zinc aluminum gallium oxide ZnAlGaO₄ [Imma, orthorhombic]
functional: r²SCAN
ΔHf: -2.45 eV per atom

YAgP₂Se₆ [P-31c, trigonal]
functional: r2SCAN+rVV10
ΔHf: -0.67 eV per atom

LaZrAs2 [R-3m]
functional: GGA-PBEsol
ΔHf: -1.36 eV per atom

SmPdSn intermetallic [Pnma, orthorhombic]
functional: r²SCAN
ΔHf: -0.99 eV per atom

cesium lanthanum oxide CsLaO₂ [P6₃/mmc, hexagonal]
functional: r²SCAN
ΔHf: -2.80 eV per atom

Si₈C₂Sn₅Ge [I-42m, tetragonal]
functional: PET-MAD-S 1.6 (machine-learned potential)
ΔHf: 0.49 eV per atom

Ge3As2P [C2/m], sheet, 1 layer
functional: LDA
remark: doubtful: it includes the strain energy of another functional's geometry
ΔHf: 0.05 eV per atom

rubidium titanyl phosphate (RbTiO(PO₄)) [Pna2₁, orthorhombic]
functional: revPBE+D3
ΔHf: -2.54 eV per atom

gallium scandium aluminum nitride GaScAl₂N₄ [Cm, monoclinic]
functional: rVV10
remark: doubtful: it includes the strain energy of another functional's geometry
ΔHf: -1.07 eV per atom

Ag₃As₀.₇₅P₀.₂₅O₄ [P-43n, cubic], configurationally random alloy
functional: r²SCAN
remark: The cell didn't keep the structure that is given, since the atoms of one kind of site moved 0.27 Å together, so its values are those of a distorted form
ΔHf: -0.87 eV per atom

RbGaBr4 [Pnma]
functional: r2SCAN+rVV10
ΔHf: -1.36 eV per atom

FeCo₄Al₅ intermetallic [P4/mmm, tetragonal]
functional: r²SCAN
ΔHf: -0.47 eV per atom

KEuPSe4 [P21/m]
functional: PBE+D3
ΔHf: -1.00 eV per atom

Ni₃Au₂In₂ intermetallic [R-3m, rhombohedral]
functional: rMS-RPBEl
remark: doubtful: it includes the strain energy of another functional's geometry
ΔHf: -0.05 eV per atom

indium tin antimonide InSn₂Sb₃ [I4/mmm, tetragonal]
functional: r2SCAN+rVV10
ΔHf: -0.02 eV per atom

LiIn2S3Br [R-3m]
functional: r²SCAN
ΔHf: -1.01 eV per atom

MnP4O11 [P-1]
functional: r2SCAN+U
ΔHf: -2.35 eV per atom

anatase titanium dioxide [I4₁/amd, tetragonal]
functional: MS1
ΔHf: -3.24 eV per atom
experiment: formation enthalpy = -939.7 kJ/mol (anatase, 298 K)

CuAg₂Au intermetallic [P4/nmm, tetragonal]
functional: r²SCAN
ΔHf: -0.03 eV per atom

Zr₀.₇₅Hf₀.₂₅B₂ [P6/mmm, hexagonal], configurationally random alloy
functional: r²SCAN
ΔHf: -1.06 eV per atom

V4SiSe4 [Pbam]
functional: r2SCAN+rVV10
ΔHf: -0.82 eV per atom

Pt₂AgCu intermetallic [P4mm, tetragonal]
functional: PET-OMAD-S (machine-learned potential)
ΔHf: -0.02 eV per atom

molybdenum diphosphide (MoP₂) [C2/m, monoclinic]
functional: LDA
ΔHf: -0.63 eV per atom

lithium monosilicide (LiSi) [P3m1, trigonal]
functional: LDA
remark: doubtful: it includes the strain energy of another functional's geometry
ΔHf: -0.11 eV per atom
experiment: LiSi (I41/a): formation enthalpy = -37 kJ/mol (at 298 K, from hydrogen sorption equilibria)

BaCu₃PSe₅ [P6₃/mmc, hexagonal]
functional: r²SCAN
ΔHf: -0.41 eV per atom

cesium barium thallium antimonide Cs₂BaTlSb₂ [Pmc2₁, orthorhombic]
functional: r2SCAN+rVV10
ΔHf: -0.72 eV per atom

zinc aluminate spinel
functional: r²SCAN
ΔHf: -2.91 eV per atom
experiment: formation enthalpy = -2067 kJ/mol (cubic)

Al7P6As [R3m]
functional: PET-MAD-S 1.6 (machine-learned potential)
ΔHf: -0.72 eV per atom

Cr₃Ni₃Pd intermetallic [Cmcm, orthorhombic]
functional: r²SCAN
ΔHf: -0.01 eV per atom

CaYb2O4 [Pnma]
functional: r²SCAN
ΔHf: -3.36 eV per atom

Pt₃STe₅ [R3, rhombohedral]
functional: LDA
remark: doubtful: it includes the strain energy of another functional's geometry
ΔHf: -0.35 eV per atom

HfTiMnAu intermetallic [P4mm, tetragonal]
functional: vdW-DF-cx
ΔHf: -0.40 eV per atom